Calculations on monoclinic PaFeKO5 (#15) with r2SCAN+U yield an energy above hull of 148 meV/atom, a density of 5.05 g/cm³ and a formation energy with spin-orbit coupling of -2.562 eV/atom.
With r2SCAN meta-GGA, we obtain for monoclinic NpCeRb2N4 (#10) an electron effective mass of 8.20 electron masses.
Calculations on triclinic ordered Si0.125Ge0.875O2 (#1) with r2SCAN meta-GGA yield a mean electronic relative permittivity of 2.949 and a long-wavelength refractive index (mean over directions) of 1.717.
With r2SCAN meta-GGA, we obtain for the (11-21) face of hexagonal GaAuMg (#189) (top layer 2 Au, then 2 Mg) a work function of 3.98 eV.
Calculations on triclinic lithium ditungstate (#2) with r2SCAN+rVV10 yield a shear modulus of 29 GPa and a Young's modulus of 76 GPa.
With r2SCAN+U, we obtain for triclinic CsMo4O28P7 (#2) a largest spin moment within a sphere of 0.44 μB.
Experiment gives TaSe2 (P63/mmc) a volume of 21.58 Å³/atom (diffraction). With r2SCAN+D4, we obtain for monoclinic tantalum diselenide (#12) a volume of 22.4 Å³ per atom.
Calculations on orthorhombic In2AgBaGe (#44) with r2SCAN meta-GGA yield an interband ε2 (0.5 eV) of 35, an interband ε2 (0.75 eV) of 24, an interband ε2 (1 eV) of 30, an interband ε2 (1.25 eV) of 20, an interband ε2 (1.5 eV) of 19 and an interband ε2 (2 eV) of 23.
With r2SCAN+rVV10, we obtain for single-layer molybdenum diselenide in contact with silver(110) a unrelaxed work of separation of 0.782 J/m², a spacing of 2.59 Å and a work function of the contact of 4.15 eV.
With PET-OMat-S (machine-learned potential), we obtain for tetragonal ordered Mg0.5Cd2.5Pt2Au (#139) a volume of 17.9 Å³ per atom.
Calculations on NASICON-type NaTi2As3O12 with r2SCAN meta-GGA (remark: has imaginary modes; without LO-TO splitting) yield a highest zone-center phonon of 1016 cm⁻¹.
With r2SCAN meta-GGA, we obtain for Co3Ni (P63/mmc) a states at the Fermi level per eV per atom of its element (Co 3d) of 0.42 and a states at the Fermi level per eV per atom of its element (Ni 3d) of 0.37.
With r2SCAN meta-GGA, we obtain for Ti4CSb2P (P-3m1) a field gradient Vzz (P) of 0.30 ×10²¹ V/m² and a field gradient's asymmetry (P) of 0.00.
With r2SCAN+rVV10, we obtain for Hg2Cr2TaSe6 (C2/m) a site moments (Hg) of -0.05 μB, a site moments (Cr) of 2.81 μB and a site moments (Ta) of 0.05 μB.
Calculations on rhombohedral magnesium titanate (01-12) on a hexagonal gallium nitride (11-20) substrate with r2SCAN+rVV10 yield a work of separation of 2.51 J/m², a shortest distance across of 1.90 Å and an interface dipole of -0.789 eV.
With r2SCAN with HSE06 band edges, we obtain for O vacancy in Sn3O4 (P42/mbc) (site 8g at 0.33 0.83 0.25) (remark: further charges may be stable) a zero phonon line (electron capture at charge +1) of 1.69 eV, a relaxation energy (electron capture at charge +1) of 0.72 eV, a mean phonon energy (electron capture at charge +1) of 34 meV, a lower bound on the Huang Rhys factor (electron capture at charge +1) of 21.0, a classical barrier to nonradiative capture (electron capture at charge +1) of 0.33 eV and an emission peak if radiative (electron capture at charge +1) of 0.97 eV.
With r2SCAN meta-GGA, we obtain for orthorhombic strontium orthogermanate (#33) a mean on site force constant (Sr) of 115 N/m, a mean on site force constant (Ge) of 599 N/m and a mean on site force constant (O) of 205 N/m.
With r2SCAN meta-GGA, we obtain for the (111) face of tetragonal Al4Rh3Fe (#123) a work function of 4.68 eV.
Calculations on trigonal Ba3OS2 (#164) (P3m1 order with 33% unlike pairs) with HSE06 hybrid DFT yield a volume of 28.5 Å³ per atom.
Calculations on rhombohedral Zn2Rh7Y3 (#166) with r2SCAN meta-GGA yield a permittivity at 633 nm (ε1) of -8.2 and a permittivity at 633 nm (ε2) of 27.
Calculations on orthorhombic PuRb2Cl5 (#62) with r2SCAN+U yield a mean Bader basin volume (Rb) of 27.5 Å³, a mean Bader basin volume (Pu) of 20.4 Å³ and a mean Bader basin volume (Cl) of 33.2 Å³.
Calculations on AgAlO2 (P63/mmc) (+2.25% uniaxial strain along [1-100]) with r2SCAN meta-GGA yield a mean transverse strain of -0.385 %.
With r2SCAN meta-GGA, we obtain for a TaPt3 contact to silicon(111) an interface energy of 0.14 J/m².
With HSE06+BSE, we obtain for tetragonal ordered Cd0.2Mg0.8O (#119) a binding energy of the lowest direct exciton of 0.793 eV and an energy of the lowest bright exciton of 2.551 eV.
Calculations on rhombohedral Ni3O8 (#148) with r2SCAN meta-GGA yield a volume of 9.1 Å³ per atom.
With r2SCAN meta-GGA, we obtain for monoclinic Ag2LaO4 (#15) an elastic constant (C44) of 39.1 GPa, an elastic constant (C55) of 45.5 GPa, an elastic constant (C66) of 44.7 GPa, an elastic constant (C15) of -21.5 GPa, an elastic constant (C25) of -0.7 GPa and an elastic constant (C35) of 11.3 GPa.
Calculations on Y4GeS3 (R-3m) with r2SCAN+rVV10 yield a volume of 22.1 Å³ per atom.
With r2SCAN meta-GGA, we obtain for tetragonal Ga3PdSr2Ge4 (#115) an electrons per atom (filled shells, Ge 4s) of 1.4, a band centre from the Fermi level (filled shells, Ge 4s) of -8.64 eV, an electrons per atom (filled shells, Ge 4p) of 2.9 and a band centre from the Fermi level (filled shells, Ge 4p) of -3.42 eV.
Calculations on BSe (R-3m) with optPBE-vdW yield a volume of 17.0 Å³ per atom.
Calculations on cubic aluminum(100) on a cubic zinc aluminate (100) substrate, coincidence cell 3 with r2SCAN+rVV10 yield a shortest distance across of 1.77 Å and an interface dipole of -0.934 eV.
Calculations on a dilute Ga solute in orthorhombic Ni2BaSi (#59) with r2SCAN meta-GGA (remark: it replaces Si) yield a heat of solution at saturation of 0.03 eV and a change of volume of 3.5 Å³ per solute atom.
With HSE06 hybrid DFT, we obtain for InTe (Fm-3m) (-1.2% biaxial strain in the (111) plane) a lowest optical phonon at the zone centre (negative if imaginary) of 79.53 cm⁻¹.